First-principles data

PET-MAD, harmonic (on a structure that the potential relaxed and DFT didn't) predicts that Sr2Pd2GeP (P-6m2) has a ratio of the lowest phonon gap's upper edge to its lower (1 if there is no gap) by a learned potential of 1.04, a zero-point energy by a learned potential of 25.5 meV per atom, a vibrational entropy at 298 K by a learned potential of 232.8 J/(mol K) and a harmonic heat capacity at 298 K by a learned potential of 143.4 J/(mol K).
r2SCAN+rVV10, harmonic predicts that YPtSb (F-43m) has a vibrational entropy at 298 K by r2SCAN of 115.8 J/(mol K), a lowest phonon among the waves that double the cell (negative if imaginary) by r2SCAN of 69 cm⁻¹, a highest phonon at Γ without the LO shift by r2SCAN of 188 cm⁻¹, a mean phonon frequency by r2SCAN of 132 cm⁻¹, a zero-point energy by r2SCAN of 24.6 meV per atom and a ratio of the lowest phonon gap's upper edge to its lower (1 if there is no gap) by r2SCAN of 1.2.
PBEsol predicts that monoclinic Cu<sub>3</sub>InGa<sub>2</sub>O<sub>6</sub> (C2/m) has a mean linear thermal expansion coefficient at 300 K of 5.848 10⁻⁶/K, a mean Grüneisen parameter at 300 K of 0.922, a heat capacity at constant pressure at 300 K of 237.7 J/(mol K) and an entropy at 298.15 K of 266.3 J/(mol K).
self-consistent phonons (a learned potential corrected by PBEsol, on DFT's structure as the potential relaxed it when warm) predicts that cubic Cs<sub>2</sub>NaErCl<sub>6</sub> (Fm-3m) has a temperature from which it is stable by SCPH in a potential corrected to PBEsol of 0.0 K, a static frequency of the softest mode that doubles the cell at 300 K by SCPH in a potential corrected to PBEsol of 24 cm⁻¹, a static frequency of the lowest optical mode at Γ at 300 K by SCPH in a potential corrected to PBEsol of 22 cm⁻¹, a lowest static frequency in the superlattice at 300 K by SCPH in a potential corrected to PBEsol of 21 cm⁻¹, a vibrational entropy at 300 K by SCPH in a potential corrected to PBEsol of 452 J/(mol K) and a vibrational free energy at 300 K by SCPH in a potential corrected to PBEsol of -62.8 meV per atom.
PBEsol predicts that tetragonal MoTaW<sub>2</sub> (P4/mmm) has an entropy at 298.15 K of 127.56 J/(mol K).
As measured, Nb (Im-3m) has a linear thermal expansion coefficient of 7.2 10⁻⁶/K, a Grüneisen parameter of 1.58, a heat capacity of 25.3 J/(mol K) (annealed) and a standard entropy of 36.4 J/(mol K) (298.15 K, evaluated compilation). PET-OMAD-S (machine-learned potential) gives Nb (Im-3m) a mean linear thermal expansion coefficient at 300 K of 8.324 10⁻⁶/K, a mean Grüneisen parameter at 300 K of 1.619, a heat capacity at constant pressure at 300 K of 24.30 J/(mol K) and an entropy at 298.15 K of 37.41 J/(mol K).
PET-OMAD, quasi-harmonic to first order, at constant pressure (on a structure that the potential relaxed and DFT didn't) gives tetragonal BaCu<sub>2</sub>O<sub>2</sub> (I4<sub>1</sub>/amd) a heat capacity at constant pressure at 300 K by a learned potential of 108.5 J/(mol K).
PBEsol predicts that cubic Ta<sub>3</sub>NbRu<sub>4</sub>Sb<sub>4</sub> (P-43m) has a mean linear thermal expansion coefficient at 300 K of 5.706 10⁻⁶/K, a mean Grüneisen parameter at 300 K of 1.621, a heat capacity at constant pressure at 300 K of 283.3 J/(mol K), an entropy at 298.15 K of 380.4 J/(mol K) and a birefringence (extraordinary less ordinary index) of 0.000.
PBEsol, quasi-harmonic to first order, at constant pressure, with the electrons' part, if any predicts that tetragonal MgPd<sub>6</sub>BBi (P4<sub>2</sub>/mmc) has a heat capacity at constant pressure at 300 K by PBEsol of 215.1 J/(mol K).
When TiN (Fm-3m) at ambient pressure is measured, the heat capacity is 37.2 J/(mol K) (300 K). When TiN (NaCl type, Fm-3m) at ambient pressure is measured, the standard entropy is 7.24 cal/(mol K) (298 K). When TiN (δ, Fm-3m) at ambient pressure is measured, the linear thermal expansion coefficient is 9.35 10⁻⁶/K (293 to 1273 K). PBEsol predicts that rock-salt TiN (Fm-3m) (at 7.5 GPa) has a mean linear thermal expansion coefficient at 300 K of 5.770 10⁻⁶/K, a mean Grüneisen parameter at 300 K of 1.749, a heat capacity at constant pressure at 300 K of 36.40 J/(mol K) and an entropy at 298.15 K of 28.30 J/(mol K).
In experiments on LiBO2 (P21/c), the heat capacity is 14.3 cal/(mol K) (298 K). a learned potential, harmonic, at constant volume, on a structure that the potential relaxed and DFT didn't gives LiBO2 (Pna21) a harmonic heat capacity at 298 K by a learned potential of 51.6 J/(mol K).
a learned potential, quasi-harmonic to first order, at constant pressure, on a structure that the potential relaxed and DFT didn't gives cubic Ca<sub>4</sub>Pt<sub>7</sub>Ge<sub>6</sub> (Im-3m) a heat capacity at constant pressure at 300 K by a learned potential of 410 J/(mol K).
PET-OMAD-S (machine-learned potential) gives tetragonal LuRu<sub>2</sub>Si<sub>2</sub> (I4/mmm) a lowest optical phonon at the zone centre (negative if imaginary) of 78.95 cm⁻¹, a mean linear thermal expansion coefficient at 300 K of 7.712 10⁻⁶/K, a mean Grüneisen parameter at 300 K of 1.588, a heat capacity at constant pressure at 300 K of 111.70 J/(mol K) and an entropy at 298.15 K of 148.60 J/(mol K).
Experimentally, Y (P63/mmc) has a linear thermal expansion coefficient of 10.1 10⁻⁶/K (polycrystal, 298 to 1273 K, dilatometry), a Grüneisen parameter of 1, a heat capacity of 26.4 J/(mol K) (298 K) and a standard entropy of 44.4 J/(mol K) (298.15 K, evaluated compilation). PET-OMAD-S (machine-learned potential) predicts that hexagonal close-packed Y has a lowest optical phonon at the zone centre (negative if imaginary) of 94.01 cm⁻¹, a mean linear thermal expansion coefficient at 300 K of 6.592 10⁻⁶/K, a mean Grüneisen parameter at 300 K of 0.551, a heat capacity at constant pressure at 300 K of 24.54 J/(mol K) and an entropy at 298.15 K of 44.93 J/(mol K).
PBEsol, harmonic predicts that LiNbO3-type MnSnO<sub>3</sub> has a vibrational entropy at 298 K by PBEsol of 106.5 J/(mol K), a lowest phonon among the waves that double the cell (negative if imaginary) by PBEsol of 85 cm⁻¹, a highest phonon at Γ without the LO shift by PBEsol of 620 cm⁻¹, a mean phonon frequency by PBEsol of 309 cm⁻¹, a zero-point energy by PBEsol of 57.4 meV per atom and a ratio of the lowest phonon gap's upper edge to its lower (1 if there is no gap) by PBEsol of 1.1.
PBEsol predicts that ScYN2 (R3m) has a lowest optical phonon at the zone centre (negative if imaginary) of 112.0 cm⁻¹, a mean electronic relative permittivity of 6.822, a mean linear thermal expansion coefficient at 300 K of 3.857 10⁻⁶/K, a mean Grüneisen parameter at 300 K of 0.745, a heat capacity at constant pressure at 300 K of 78.44 J/(mol K) and an entropy at 298.15 K of 76.68 J/(mol K).